Calculated properties

Cd2Sn3O8 (P4332) was studied in DFT (r2SCAN), where its electron effective mass in the lightest direction equals 0.25 m0, its maximum directional electron effective mass equals 0.25 m0, its energy separation to the next conduction band at the CBM equals 3.15 eV, its smallest splitting between the lowest and next conduction bands near the conduction band minimum equals 2.73 eV, its energy separation between the CBM and the opposite-spin conduction band edge equals 0.00 eV and its lowest hole effective mass in any crystal direction equals 7.01 m0.
YAlS₃ (yttrium aluminum sulfide) (Pnma) was studied in DFT (r2SCAN), where its frequency of the highest polar LO mode equals 421 cm-1.
Within r2SCAN+U, FeCm3O6 (Cmc21) is found to have a hole effective mass along the a axis of 4.7 m0 and a mh* along c of 11 m0.
Within SevenNet-l3i5 (machine-learned potential), Zn₂Na₂SbAs (P4̄m2) is found to have a mean atomic volume of 23.4 Å³ per atom.
Within r2SCAN+rVV10 with HSE06 band edges, S vacancy in Rb2SrThS4 (P2/m) (site 2m at 0.26 0 0.7) (remark: further charges may be stable) is found to have an unpaired electron count at charge +2 of 0.00, an unpaired electron count at charge +1 of 1 and an unpaired electron count at charge 0 of 0.00.
HfPdFeGa intermetallic (I4̄m2) (applied [001]–[110] shear of +3.6%) was studied in PBEsol+DMFT, where its long-time d-shell moment in the paramagnet (maximum over sites) equals 0.973 μB, its largest instantaneous d-shell magnetic moment equals 1.891 μB and its quasiparticle mass renormalisation equals 2.432.
Within hybrid DFT (HSE06), Al on Si's site in Cd2SnSiP4 (I-4) is found to have an E(1+/1−) - E_VBM of 0.31 eV and an E_CBM - E(1+/1−) of 1.65 eV.
ThPd₅Cu₂ intermetallic (I4/mmm) was studied in DFT (r2SCAN), where its colour parameter L* equals 79, its CIELAB red-green coordinate a* equals 1, its CIELAB b* equals 1 and its chroma (C*ab) equals 1.
Within DFT (r2SCAN), MgRuCuZn (Pmmm) is found to have an avg. Bader vol. (Mg) of 5.0 Å3, an avg. Bader vol. (Ru) of 20.8 Å3, an avg. Bader vol. (Cu) of 15.4 Å3 and an avg. Bader vol. (Zn) of 13.5 Å3.
When unstrained ScN (Fm-3m) is measured, the volume is 10.94 Å³/atom (diffraction). Within DFT (r2SCAN), rock-salt ScN (Fm-3m) (+3% uniaxial strain along [111]) is found to have a mean atomic volume of 11.6 Å³ per atom.
SrHfVO₅ (strontium hafnium vanadium oxide) (C2/c) was studied in r2SCAN+U, where its ΔE_hull equals 66 meV/atom, its mass per unit volume equals 5.82 g/cc and its formation energy with SOC equals -3.249 eV/atom.
AgInSn₂Br₆ (silver indium tin bromide) (R3) was studied in r2SCAN+rVV10, where its computed lowest direct bandgap including spin-orbit interaction equals 1.94 eV.
Within DFT (r2SCAN), Ca₂Mg₅Zn₄ intermetallic (Immm) is found to have a colour parameter L* of 90, a CIELAB red-green coordinate a* of 0.00, a CIELAB b* of 2 and a chroma (C*ab) of 2.
Within DFT (r2SCAN), the (111) face of V₃Al₂C (vanadium aluminum carbide) (P4₁32) (Al termination above 3 Al) is found to have a work function φ of 4.59 eV.
Within r2SCAN+rVV10, BaAuSe₂ (barium gold selenide) (P4mm) is found to have an unscreened Drude plasma energy of 4.37 eV, an unscreened plasma energy (minimum over polarisation directions) of 0.27 eV, a lowest plasmon frequency of 10.91 eV, an onset of interband transitions of 0.53 eV, a solar absorptance αs (opaque) of 59 % and a visible transmittance T_vis at a film thickness of 10 nm of 57 %.
ZrTl₂Br₅I (I4mm) (lattice fixed to that of Cs₂ZrBr₅I) was studied in hybrid DFT (HSE06) (remark: without LO-TO splitting), where its top zone-centre optical mode equals 220 cm-1.
Rb2SbF5 (Cmcm) (gap: HSE06, wavelength: 589, thickness: 500) was studied in r2SCAN with independent particles and HSE06's gap, where its spread in the absorption edge across light polarizations equals 0.12 eV, its α(589 nm) equals 0.00 per μm, its photovoltaic efficiency limit for an absorber thickness of 500 nm equals 0.0 %, its ε∞ (IPA) equals 2.33 and its Abbe number Vd equals 43.5.
BaCu₄Si₂ (barium copper silicide) (Cmmm) was studied in DFT (r2SCAN), where its plasma energy ħω_p equals 5.27 eV, its root-mean-square Fermi velocity equals 6.99 ×10⁵ m/s, its product of electrical resistivity ρ and carrier mean free path λ equals 13.0 ×10⁻¹⁶ Ω m², its minimum plasma energy ħω_p equals 4.77 eV, its maximum plasma energy ħω_p equals 5.74 eV and its product of resistivity and electron mean free path along the most favourable axis equals 10.8 ×10⁻¹⁶ Ω m².
Cu₂PdTe₄ (copper palladium telluride) (Imma) was studied in DFT (r2SCAN), where its mean atomic volume equals 24.4 Å³ per atom.
Within r2SCAN+rVV10, the (101) surface of WIn3Al8Sb12 (P1) is found to have a γ_surf of 0.66 J m-2.
Within r2SCAN+rVV10, CoTh₆Cl₁₅ (cobalt thorium chloride) (Im3̄m) is found to have a cobalt 3d occupation number per atom of 7.6, a band center ε_3d − E_VBM of occupied Co states of -2.20 eV, a thorium 6d occupation number per atom of 2.2, a band center ε_6d − E_VBM of occupied Th states of -3.65 eV, a thorium 5f occupation number per atom of 0.5 and a band center ε_5f − E_VBM of occupied Th states of -3.29 eV.
Within DFT (r2SCAN), the 99Ru Mössbauer spectrum of Ta5Ru6In (P2/m) is found to have a site-averaged isomer shift δIS (rel. to Ru metal) of -0.11 mm/s.
the cubic InAs (110)/SiC (110) [F4̄3m] heterojunction was studied in r2SCAN+rVV10 with HSE06 band edges, where its valence band lineup (InAs measured from SiC) equals 1.07 eV and its conduction band lineup (InAs measured from SiC) equals -0.86 eV.
Within DFT (r2SCAN), ScHfTa₂C₄ (scandium hafnium tantalum carbide) (P2/m) is found to have an ε2 at 0.5 eV excluding the intraband (Drude) term of 7.7, an ε2 at 0.75 eV excluding the intraband (Drude) term of 8.2, an ε2 at 1 eV excluding the intraband (Drude) term of 7.1, an ε2 at 1.25 eV excluding the intraband (Drude) term of 6.6, an ε2 at 1.5 eV excluding the intraband (Drude) term of 6.7 and an ε2 at 2 eV excluding the intraband (Drude) term of 10.
Within DFT (r2SCAN), CrMnB₂ (chromium manganese boride) (Amm2) is found to have a plasma energy ħω_p of 2.20 eV, a root-mean-square Fermi velocity of 2.30 ×10⁵ m/s, a product of electrical resistivity ρ and carrier mean free path λ of 25.4 ×10⁻¹⁶ Ω m², a minimum plasma energy ħω_p of 2.16 eV, a maximum plasma energy ħω_p of 2.23 eV and a product of resistivity and electron mean free path along the most favourable axis of 24.8 ×10⁻¹⁶ Ω m².
ScZr₃F₁₅ (scandium zirconium fluoride) (R3̄c) was studied in DFT (r2SCAN), where its formation energy equals -4.09 eV/atom.
Within PET-OMAD-S+D3(BJ) (machine-learned potential), Cu2ZnSnS3Se (P1) (+1% uniaxial strain along [010]) (remark: without LO-TO splitting) is found to have a top zone-centre optical mode of 341 cm-1.
The (110) face of Cu₃AsTe₄ (Pmn2₁) (thickness t = 10.9 Å) was studied in DFT-PBEsol, where its γ_surf equals 0.35 J m-2.
Within HSE06 + SOC, C₉H₉Br₂CuN₂ (C2/m) (remark: The electrons are so heavy that they may hop rather than move in bands, which the calculation assumes) is found to have an intrinsic thermopower at 600 K of -688 μV K⁻¹ and an intrinsic thermopower at 900 K of -474 μV K⁻¹.
Within DFT-PBEsol, InSiP (R3m) is found to have a formation energy of -0.09 eV/atom.
La₃SbO₇ (Cmcm) was studied in DFT (r2SCAN), where its root-mean-square displacement of La along one axis at 298 K equals 0.077 Å, its root-mean-square displacement of Sb along one axis at 298 K equals 0.056 Å and its root-mean-square displacement of O along one axis at 298 K equals 0.099 Å.
PtSbP (P2₁/c) was studied in DFT (r2SCAN), where its platinum 5d occupation number per atom equals 8.7, its Pt 5d-band center vs. EF (occupied states) equals -4.71 eV, its antimony 5s occupation number per atom equals 1.7, its Sb 5s-band center vs. EF (occupied states) equals -9.89 eV, its antimony 5p occupation number per atom equals 3.2 and its Sb 5p-band center vs. EF (occupied states) equals -4.00 eV.